{"compound": "RbSb2Cl7", "space_group": "P-1", "method": "r2SCAN+rVV10", "mean Bader basin volume (Rb) [Å³]": 28.0, "mean Bader basin volume (Sb) [Å³]": 20.5, "mean Bader basin volume (Cl) [Å³]": 32.0}
{"compound": "SnGe4Si7", "space_group": "P3m1, no. 156", "method": "GFN1-xTB (tight binding)", "remark": "doubtful: the gap is so narrow that the bands may be crossed or inverted", "computed smallest direct gap [eV]": 0.223}
{"compound": "MnNi2Al3", "space_group": "P4/mmm, no. 123", "method": "PET-OMat-S (machine-learned potential)", "lowest optical phonon at the zone centre (negative if imaginary) [cm⁻¹]": 140.9}
{"compound": "YbZnSn", "space_group": "P6_3mc, no. 186", "method": "DFT-r2SCAN", "field gradient Vzz (Zn) [×10²¹ V/m²]": 2.66, "field gradient's asymmetry (Zn)": 0.00, "quadrupole coupling size (Zn) [MHz]": 7.85, "highest NQR line (Zn) [MHz]": 2.35, "field gradient Vzz (Sn) [×10²¹ V/m²]": 2.75, "field gradient's asymmetry (Sn)": 0.00}
{"compound": "BaBi2O5", "space_group": "Cmcm, no. 63", "method": "DFT-r2SCAN", "remark": "has imaginary modes; without LO-TO splitting", "highest zone-center phonon frequency [cm⁻¹]": 504}
{"compound": "cubic potassium tantalate", "system": "+1.5% (110) biaxial strain", "method": "DD-r2SCANH", "computed band gap [eV]": 3.86, "measured": "unstrained KTaO3 (Pm-3m): band gap 3.5 eV (powder, diffuse reflectance)"}
{"compound": "Hf2RuZn", "space_group": "P4/mmm, no. 123", "method": "DFT-HSE06", "density of states within about 0.2 eV of the Fermi level [states/eV per atom]": 0.181, "mean Fermi velocity [10⁵ m/s]": 5.157}
{"compound": "CaYGaGeTe2", "space_group": "R-3m, no. 166", "method": "r2SCAN+rVV10", "density [g/cm³]": 5.14, "energy above competing phases [meV/atom]": 110, "cohesive energy [eV/atom]": 4.24, "states at Fermi level [per eV per atom]": 0.14}